Simulation summary

With r2SCAN, we obtain for Al2Mn4V5Si in P-3m1, trigonal a computed band gap of 0.00 eV.
With HSE06, we obtain for AuLiRb2H6 in I4/mmm, tetragonal a computed band gap of 3.62 eV.
Calculations on Ba2V2O7 in P-1 with HSE06 yield a computed band gap of 5.24 eV. Measurements on Ba2V2O7 (P-1) find a band gap of 3.09 eV (powder, UV-visible absorption edge).
With WC, we obtain for Cu2YMg in P6_3/mmc, hexagonal a computed band gap of 0.00 eV.
Calculations on ThPtPb in F-43m with r2SCAN yield a computed band gap of 0.00 eV.
With r2SCAN+rVV10, we obtain for PdBa2Br6 in P2_1/c, monoclinic a computed band gap of 1.22 eV.
With r2SCAN+rVV10, we obtain for In3SiF7 in Cm, monoclinic a computed band gap of 2.12 eV.
With HSE06, we obtain for C11H14N4O9Zn in P-1, triclinic a computed band gap of 3.84 eV.
Calculations on Ti2Mg3O7 in Cmc2_1, orthorhombic with HSE06 yield a computed band gap of 4.56 eV.
With HSE06, we obtain for Bi2Ca4SrO2 in Pmm2, orthorhombic a computed band gap of 1.19 eV.
Calculations on VNaKO3 in C2/c, monoclinic with HSE06 yield a computed band gap of 3.23 eV.
Calculations on Ca2BaP2 in P-3m1, trigonal with HSE06 yield a computed band gap of 2.16 eV.
Calculations on C6H12N2PdS4 in P-1, triclinic (6 GPa) with HSE06+D3 yield a computed band gap of 3.11 eV.
With HSE06, we obtain for HgAg2GeTe2S2 in C2, monoclinic a computed band gap of 1.05 eV.
Calculations on ordered Ba0.25Ca0.75Se in P6_3/mmc, hexagonal with HSE06 yield a computed band gap of 2.70 eV.
With HSE06, we obtain for a random alloy of Ga0.633P0.367N in P63mc (remark: The cell didn't keep the structure that is given, since its atoms moved up to 2.7 Å from their sites, so its values are those of a distorted form; Its mixing energy is beyond any such alloy's, so the calculation probably failed) a computed band gap of 1.33 eV.
Calculations on ordered Hf0.25Zr0.25Ti0.5TaGe in Amm2, orthorhombic (8 GPa) with HSE06 yield a computed band gap of 0.00 eV.
With r2SCAN, we obtain for Fe2TaB2 in P2_1/m, monoclinic a computed band gap of 0.00 eV.
Calculations on BaAl2Si2O8 in P-3 with GW (G0W0@r2SCAN) yield a computed band gap of 8.28 eV.
Calculations on PtCaTeO6 in P312, trigonal with HSE06 yield a computed band gap of 4.09 eV.
Calculations on Zn3Cu2Sc3 in P-62m, hexagonal (in the Sc3Pd2Zn3 lattice) with PBEsol yield a computed band gap of 0.00 eV.
With HSE06, we obtain for Au6ZrMg in C2/m, monoclinic a computed band gap of 0.00 eV.
With SCAN0, we obtain for RbCsHOI in Cm, monoclinic (remark: doubtful: the cells may differ in a second way, such as a distortion that only some of them made, so their differences needn't come from the stated change) a computed band gap of 5.68 eV.
With HSE06, we obtain for Sn4Pt in Ccce, orthorhombic a computed band gap of 0.00 eV. In the lab, it shows a band gap of 0 eV (orthorhombic Sn4Pt type, metallic, no gap).
With HSE06+D3(BJ), we obtain for ordered InBr1.5I1.5 in P-6, hexagonal (3 GPa) a computed band gap of 2.37 eV.
Calculations on NbScNi2O6 in R3, rhombohedral with r2SCAN+U yield a computed band gap of 3.07 eV.
With HSE06, we obtain for YbNaCs2Cl6 in Fm-3m, cubic a computed band gap of 3.69 eV. Experimentally, YbNaCs2Cl6 (Fm-3m) has an optical gap of 4.12 eV (nanostructure, UV-vis absorption).
With r2SCAN, we obtain for BiAuAg6 in P-6m2, hexagonal a computed band gap of 0.00 eV.
Calculations on AlAgSi2P4 in Pmn2_1, orthorhombic with HSE06+D3 yield a computed band gap of 1.39 eV.
Calculations on ScKO2 in P6_3/mmc, hexagonal with LDA yield a computed band gap of 3.68 eV.
Calculations on ordered Cd0.75Zn0.25S0.75Te0.25 in P3m1, trigonal (1 GPa) with HSE06 yield a computed band gap of 0.64 eV.
Calculations on MgYKS3 in P2_1/m, monoclinic with HSE06 yield a computed band gap of 3.75 eV.